3R-TaS2
functional: r2SCAN, from the optical spectrum
conduction-electron plasma energy: 3.00 eV
experimental value: TaS2 (P63/mmc): plasma energy = 2.98 eV (single crystal, in the basal plane, in-plane reflectivity)

InGaSb2 [P3m1], neutral Sb vacancy (site 1 of 6), 36-atom cell
functional: GGA-PBE
theoretical energy gap between occupied and unoccupied states: 0.000 eV

NaHfFeH6 [F-43m, no. 216], NM calculation
functional: GGA-PBE
cell volume per atom: 8 Å3/atom

ferroelectric Sn2P2S6
functional: r2SCAN+rVV10
cell volume per atom: 23 Å3/atom
experimental value: volume = 22.86 Å³/atom (diffraction)

Ta5VP2 [C2, no. 5]
functional: r²SCAN
mass density: 13.41 g/cm3
cohesive energy of the solid: 7.01 eV/atom
Fermi-level density of states: 0.54 per eV per atom

Ga(OH)F2 [Cc]
functional: HSE
theoretical band-gap energy: 6.0 eV

Li4CaSn4Te7 [P-3m1, no. 164]
functional: HSE
theoretical band-gap energy: 1.0 eV

Ba2AgGa [Amm2, no. 38]
functional: r²SCAN
magnetic moment: 0.0 μB per atom

Cs2Tl7F9 [R3, no. 146]
functional: r²SCAN
mass density: 7.25 g/cm3
energy above the convex hull of competing phases: 41 meV/atom
cohesive energy of the solid: 3.39 eV/atom

CaCu2Ga2 [I4/mmm, no. 139], wavelength: 633, thickness: 10
functional: PBEsol, for the best-conducting or the mean polarisation
lowest plasmon energy (best-conducting or mean polarization): 12.57 eV

Hf2GeO6 [C2/c, no. 15]
functional: GGA-PBE
mass density: 8.75 g/cm3
energy above the convex hull of competing phases: 76 meV/atom
cohesive energy of the solid: 6.69 eV/atom

MgZnO2 [R-3m, no. 166]
functional: r²SCAN
theoretical band-gap energy: 3.3 eV
experimental value: Mg0.5Zn0.5O (alloy): band gap = 4.5 eV (film, metastable solid solution)